HSE06+D3 predicts that Cu2ZnSiSe3S (space group Cm) has a formation energy from the elements of -0.6 eV atom⁻¹.
r2SCAN+rVV10 gives BaLa2S4 (space group Pnma, no. 62) a one-dimensional rms displacement of Ba atoms at 0 K of 0.039 Å, a one-dimensional rms displacement of La atoms at 0 K of 0.037 Å and a one-dimensional rms displacement of S atoms at 0 K of 0.054 Å.
r2SCAN+rVV10 gives Cs2S5 (space group P212121, no. 19) a shear modulus μ of 6 GPa and a Young's modulus E of 17 GPa.
r2SCAN+rVV10 predicts that Ba3Sr3Bi2N2 (space group P63/mmc) (at 300 K) has a grain-interior phonon thermal conductivity parallel to a at 100 nm grain size of 0.75 W/(m K), a b-axis lattice thermal conductivity of a single 100 nm grain of 0.75 W/(m K) and a lattice contribution to the thermal conductivity along c within one grain of size 100 nm of 0.91 W/(m K).
r²SCAN predicts that α-AgSO4 (space group C2/c, no. 15) (remark: without LO-TO splitting) has an ω_max(Γ) of 1139 cm^-1. In the lab, AgSO4 (beta, monoclinic CuSO4-related, P21/c) shows a highest zone-centre phonon of 1184 cm⁻¹ (powder, Raman spectroscopy).
r²SCAN gives ZnGa12Al6 (space group R-3, no. 148) a number of 3p electrons per aluminum atom in filled states of 2.0 and a mean energy of the filled aluminum 3p states measured from the Fermi level of -4.33 eV.
r2SCAN+U predicts that Bi2MnRuO8 (space group Cmmm, no. 65) (T/K = 300) has a cubic-to-harmonic force ratio in percent at classical thermal displacements of 16, a percentage of the inverse lifetime of heat-carrying phonons due to four-phonon collisions of 5 and a Wigner coherence term as a percentage of total κ_L of 5.
r²SCAN gives Mn2CoGaN (space group C2/m, no. 12) a shear modulus μ of 76.0 GPa, a Young's modulus E of 192 GPa, a Poisson's coefficient ν of 0.26, a density of 7.12 g/cm³, a modulus of hydrostatic compression of 136 GPa and a universal anisotropy index A^U of 0.19.
r2SCAN+rVV10 with HSE06 band edges predicts that 1L-GeSe supported on Cu (100) (remark: the sheet didn't stay whole; this method failed a lab check: a barrier's change between two contacts, against spectra) has a barrier height Φ_Bn of 0.823 eV and a barrier height Φ_Bp of 1.05 eV.
r2SCAN+U predicts that LiPuSnCl6 (space group P-31c, no. 163) has a net magnetization of 0.6 μB/atom.
r²SCAN predicts that Hf3TaN (space group Pm-3m) has a V/N of 18 A^3/atom.
r2SCAN shifted to the HSE06 gap predicts that Co3(C4O4)2(OH)2 (space group C2/m) has a long-wavelength index of refraction of 1.72, a high-frequency dielectric constant of 2.95, an index of refraction at 589 nm of 1.77, a Δn(λ → ∞) of 0.163, an optical birefringence at 589 nm of 0.168 and an Abbe no. of 17.